| crystal | symmetry | case | experiment | functional | remark | result |
|---|---|---|---|---|---|---|
| palmierite-type Ba₃Nb₂O₈ | R3̄m | - | - | r2SCAN | - | computed lowest direct bandgap 5.388 eV |
| 2H delafossite AgAlO₂ | - | (112̄0) in-plane biaxial strain of +2.4%, no out-of-plane cell relaxation | - | DD-r²SCANH | - | computed lowest direct bandgap 4.030 eV; median optical excitation energy 6.825 eV |
| Cu₂HgSnSeS₂Te | Cm | - | - | HSE06 | doubtful | computed lowest direct bandgap 0.498 eV |
| AcCuOTe | P4/nmm | (001) in-plane biaxial strain of +2%, no out-of-plane cell relaxation | - | HSE06 | - | computed lowest direct bandgap 2.222 eV |
| In₆TaVO₈ | Pmm2 | (001) in-plane biaxial strain of -1.6% | - | HSE06 | - | computed lowest direct bandgap 2.046 eV; E(ε) − E(0) 2.203 meV atom⁻¹; average in-plane normal stress (+ tensile, − compressive) -1.096 GPa |
| Li₂Mg₂TlGaO₆ | C2 | (001) in-plane biaxial strain of +1.5%, no out-of-plane cell relaxation | - | HSE06 | - | computed lowest direct bandgap 3.373 eV |
| AsInO₃ | Pna2₁ | - | - | PBEsol0 | - | computed lowest direct bandgap 4.457 eV |
| In2AlGaS4 | Cm | +1% biaxial strain in the (010) plane | - | DD-r²SCANH | - | computed lowest direct bandgap 2.427 eV |
| Ba₂TiSnO₆ | P4/mmm | -0.75% [001] uniaxial strain | - | HSE06 | - | computed lowest direct bandgap 3.483 eV |
| LiO | P6̄2m | +3% [11̄00] uniaxial strain | unstrained LiO (P63/mmc): optical gap = 3.0 eV (powder, 295 K, UV/Vis diffuse reflectance) | optB88-vdW | - | computed lowest direct bandgap 2.491 eV |
| ordered Sn₀.₈Ge₀.₂Te | I4 | (100)-oriented surface, 14.7 Å thin film | - | HSE06 | - | computed lowest direct bandgap 0.927 eV |
| Al₃BAs₄ | Pmm2 | - | - | M05 | - | computed lowest direct bandgap 2.448 eV |
| PbHg₃TeSe₃ | Cm | - | - | HSE06 | - | computed lowest direct bandgap 1.559 eV |
| ZrGeO₄ | C222₁ | lattice fixed to that of TiGeO₄ | - | HSE06 | - | computed lowest direct bandgap 6.394 eV |
| rhombohedral YOF | R3̄m | - | band gap = 7.2 eV (powder) | DD-r²SCANH | - | computed lowest direct bandgap 7.993 eV |
| C₅H₅BrClN | Pca2₁ | - | - | HISS | - | computed lowest direct bandgap 4.636 eV |